Computed values

Formula & Symmetry & System & Method & Remark & Result & experimental value \\
\hline
TiAl(101) [P4/mmm]/MoS$_{2}$(0001) [R3m] junction & - & - & r2SCAN+rVV10 & this method failed a lab check: work of separation & work per unit area to separate the interface into two free surfaces 1.25 J/m² & - \\
P41212 SiO2(101) on C2/m As2Te3(100) & - & - & r2SCAN+rVV10 & - & work per unit area to separate the interface into two free surfaces 0.804 J/m²; shortest interatomic distance across the interface 1.85 Å; interface dipole Δ 1.21 eV & - \\
orthorhombic LiGe$_{2}$N$_{3}$ & Cmc2$_{1}$ & - & HSE06 & - & theoretical minimum direct band gap 4.43 eV; mass per unit volume 4.87 g/cc; energy relative to competing phases -114 meV/atom & band gap = 4.16 eV \\
tetragonal Ba$_{7}$SrTi$_{8}$O$_{24}$ & I4mm & - & HSE06 & - & theoretical E$_{g}$ 3.32 eV & - \\
rhombohedral YBrF$_{2}$ & R-3m & - & r2SCAN+rVV10 & - & m$_{e}$* (DOS) 1.9 m_0; CB effective density of states at 300 K 6.4e+19 cm⁻³; energy difference between the first and second conduction bands 0.13 eV; valence-band hole effective mass 2.2 m_0; hole DOS effective mass 5.0 m_0; effective density of states at the valence band edge at 300 K 2.8e+20 cm⁻³ & - \\
Na3NO4 & Pbca & - & r²SCAN & - & zz component of the N electric-field-gradient tensor in its principal axis system -0.181 ×10²¹ V/m²; (V$_{xx}$ − V$_{yy}$)/V$_{zz}$ at the N site 0.33; N quadrupolar coupling magnitude 0.089 MHz; highest-frequency N NQR line 0.074 MHz & - \\
trigonal CoAgAl$_{2}$ & P-3m1 & Sn$_\text{Al}$ center, 1 in every 18 substituted & PBEsol & - & substitution energy 1.02 eV & - \\
tetragonal LaNiGe$_{3}$ & I4mm & - & r²SCAN & - & interband contribution to ε$_{2}$ at 3 eV 18; interband contribution to ε$_{2}$ at 5 eV 11 & - \\
B33 TiNi & Cmcm & - & r²SCAN & - & maximum phonon frequency 326 cm⁻¹; ⟨ω$_{ph}$⟩ 195 cm⁻¹; Θ$_{D}$ from the first moment of the phonon DOS 375 K; maximum phonon gap 0 cm⁻¹; ZPE 36.3 meV/atom; specific heat c$_{v}$ at 298 K 0.432 kJ/(kg K) & TiNi (P21/m): Debye temperature = 356.5 K (polycrystal, calorimetric, relaxation calorimetry) \\
rhombohedral YZr$_{3}$Rh$_{4}$ & R-3m & - & r²SCAN & - & worst-axis ρ$_{0λ}$ 21.7 ×10⁻¹⁶ Ω m² & - \\
LaFe2In & Pmma & - & r²SCAN & - & B$_{0}$ 68 GPa & - \\
monoclinic Cu$_{2}$In$_{2}$SeS$_{3}$ & C2 & - & r2SCAN with spin–orbit coupling & The undoped crystal's own electrons and holes change the coefficient by 10 μV/K or more up to 10¹⁹ per cm³ at 600 K and up to 10²⁰ at 900 K, and the second set's often at heavier doping and lower temperature too. Those values, of which some even have their sign reversed, hang on the gap, and on giving electrons and holes the same relaxation time. r2SCAN usually makes a gap too narrow. HSE06 gives these bands a gap of 1.09 eV & σ/τ (undoped, 300 K) 0.0065 ×10¹⁸ per Ω m s; σ/τ (undoped, 600 K) 0.29 ×10¹⁸ per Ω m s; σ/τ (undoped, 900 K) 1.2 ×10¹⁸ per Ω m s & - \\
ordered Hf$_{0.5}$Zr$_{0.5}$O$_{2}$ & P-4m2 & Hf$_\text{i}$ center, growth conditions giving the lowest defect formation energy & r2SCAN with HSE06 band edges & further charges may be stable & E$_{form}$ (E$_{F}$ at midgap) 0.02 eV & - \\
monoclinic Sr$_{6}$BiSb$_{2}$I$_{3}$ & C2/m & - & r2SCAN+rVV10 & - & ΔE$_{hull}$ 11 meV/atom; E$_{coh}$ per atom 3.55 eV atom⁻¹; mass per unit volume 4.75 g/cc; ΔE$_{f}$ with SOC -1.530 eV atom⁻¹ & - \\
MgCd4S5 & R3m & -3.6% biaxial strain in the (11-20) plane, other dimensions held & r²SCAN & - & lowest optical-branch frequency at the BZ center (negative for an imaginary mode) 24.71 cm⁻¹ & - \\
hexagonal manganese diselenide & P6$_{3}$/mmc & with the lattice vectors of VSe$_{2}$ & LDA & - & magnetization M 0.36 μ_B/atom & MnSe2 (P-3m1): saturation moment per atom = 1.3 μB (monolayer, film, approximate, MBE-grown on GaSe-seeded GaAs) \\